r2SCAN with HSE06 band edges gives the interface between BiTi and a-ZrO₂ (remark: a learned potential made the glass; doubtful) a Schottky barrier Φp of 4.00 eV.
DFT (r2SCAN) predicts that cubic RhKRb₂F₆ (space group Fm3̄m) (remark: has imaginary modes; without LO-TO splitting) has a top zone-centre optical mode of 560 cm^-1.
DFT (r2SCAN) predicts that tetragonal ZnCo₅Ti₄ (space group P4/mmm) has a d ln μ/d ln V of the magnetic moment μ of 2.11 and a bulk modulus of 157 GPa.
DFT (r2SCAN) gives orthorhombic Zr₃SbN (space group Cmcm) a single-crystal elastic constant C11 of 224 GPa, a single-crystal elastic constant C12 of 107 GPa, a single-crystal elastic constant C13 of 121 GPa, a single-crystal elastic constant C22 of 179 GPa, a single-crystal elastic constant C23 of 123 GPa and a single-crystal elastic constant C33 of 276 GPa.
DFT (r2SCAN) predicts that AgPt2O6 (space group P-31m) has a shear modulus μ of 31.5 GPa, an E-modulus of 87.2 GPa, a Poisson's ratio of 0.38, a density of 9.31 g/cm³, a bulk modulus of 109 GPa and a universal anisotropy index A^U of 6.0.
r2SCAN+rVV10 predicts that monoclinic RaTeSe₂ (space group Pm) has a density of states at the Fermi energy including spin-orbit interaction of 0.05 per eV per atom.
revPBE+D3 predicts that brannerite-type magnesium metavanadate has a cell volume per atom of 11.3 Å³ per atom. When it is measured, the volume is 11.28 Å³/atom (diffraction).
r2SCAN+rVV10 gives Au (100) covered by TiAl₃ (001), lattice match 3 an ideal work of separation (W_sep) of 3.60 J/m², a minimum interfacial distance of 2.57 Å and a work function difference (TiAl₃ minus Au) of -0.840 eV.